orthorhombic Se [C222_1, #20], +1% uniaxial deformation along [100], cell otherwise fixed; evGW0@r2SCAN; theoretical E_gap: 1.80 eV [measured: unstrained Se (P3121): band gap 1.8 eV (298 K)]
tetragonal Lu3O4Br [P4/mmm, #123]; DFT-HSE06; theoretical E_gap: 2.34 eV
monoclinic Pd4Cu3Ge2 (palladium copper germanide) [C2/m, #12]; DFT-r2SCAN; theoretical E_gap: 0.00 eV
orthorhombic LuFeO3, r2SCAN+U relaxed structure; r2SCANh; theoretical E_gap: 3.12 eV [measured: optical gap 2.06 eV (taking the gap as direct, at an unstated temperature, from a Tauc plot of absorbance, on a powder)]
ZrPdGe [F-43m], on the lattice of TiPdGe; DFT-HSE06; theoretical E_gap: 1.03 eV
tetragonal Li5Ag2CuMg4Ge4Te16 [P-4, #81]; DFT-HSE06; theoretical E_gap: 1.56 eV
monoclinic PdGa2I8 (palladium gallium iodide) [C2/m, #12]; DFT-HSE06; theoretical E_gap: 1.90 eV
orthorhombic CsRbAuAs (cesium rubidium gold arsenide) [Ama2, #40]; DSH; theoretical E_gap: 2.12 eV
monoclinic HfZr2Co4As4 (hafnium zirconium cobalt arsenide) [Pm, #6]; DFT-HSE06; theoretical E_gap: 0.00 eV
trigonal BaIrSiO6 [P312, #149], applied [0001]–[11-20] shear of +6.75%; DFT-HSE06 (remark: doubtful); theoretical E_gap: 0.94 eV
tetragonal Zn7CuO8 (zinc copper oxide) [P4/mmm, #123], (110) in-plane biaxial strain of +2%; WC; theoretical E_gap: 0.00 eV
monoclinic Cu2(OH)3Cl [C2/m, #12]; DFT-HSE06; theoretical E_gap: 3.19 eV
In1.792Al0.208O3 [R-3c], random alloy; DFT-HSE06; theoretical E_gap: 2.83 eV
monoclinic intermetallic Pt5Cu(110) surface [C2/m, #12], 8.0 Å thin film; DFT-PBEsol; theoretical E_gap: 0.00 eV
La6InSi2 [Immm]; DFT-r2SCAN; theoretical E_gap: 0.00 eV
monoclinic CaNiF5 (calcium nickel fluoride) [C2/c, #15]; DFT-HSE06; theoretical E_gap: 3.45 eV
monoclinic Sr4Pd3PtAs4 (strontium palladium platinum arsenide) [C2, #5]; rSCAN; theoretical E_gap: 0.00 eV
rock-salt RbF; BLYP; theoretical E_gap: 5.43 eV [measured: band gap 10.4 eV]
orthorhombic BaHf4N6 (barium hafnium nitride) [Cmcm, #63]; DFT-HSE06; theoretical E_gap: 1.25 eV
hexagonal Nd3Ga3Ge2O10S3 [P-62c, #190], r²SCAN-relaxed geometry; DFT-HSE06 (remark: 4f levels left out); theoretical E_gap: 4.59 eV
BiNb3O9 [P21/m]; DFT-HSE06; theoretical E_gap: 3.44 eV
orthorhombic AlGa3P2AsSb [Pmm2, #25]; DFT-HSE06; theoretical E_gap: 1.20 eV
scheelite CaWO4; DFT-HSE06; theoretical E_gap: 5.64 eV
monoclinic VBiO5 (vanadium bismuth oxide) [C2/c, #15], keeping the VSbO5 lattice; HISS; theoretical E_gap: 3.51 eV
monoclinic LaCrOSe2 [C2/m, #12]; DFT-HSE06; theoretical E_gap: 0.21 eV
orthorhombic CTe2 [Pbcn, #60], P = 1.5 GPa; TASK; theoretical E_gap: 0.82 eV
orthorhombic IrAsSe [Pca2_1, #29]; DFT-r2SCAN; theoretical E_gap: 1.43 eV
wurtzite BeSe; DFT-HSE06; theoretical E_gap: 4.12 eV [measured: BeSe (F-43m): band gap 4.2 eV]
B2Ga2Al3As7 [R3m]; r2SCAN+D3(BJ); theoretical E_gap: 0.49 eV
rhombohedral Ga3AlP3As [R3m, #160]; DFT-HSE06; theoretical E_gap: 2.21 eV
tetragonal SrMoSe4 (strontium molybdenum selenide) [I4_1/a, #88]; GW (G₀W₀@HSE06); theoretical E_gap: 1.41 eV
rhombohedral intermetallic Ca2Au15Bi2 [R-3m, #166]; DFT-r2SCAN; theoretical E_gap: 0.00 eV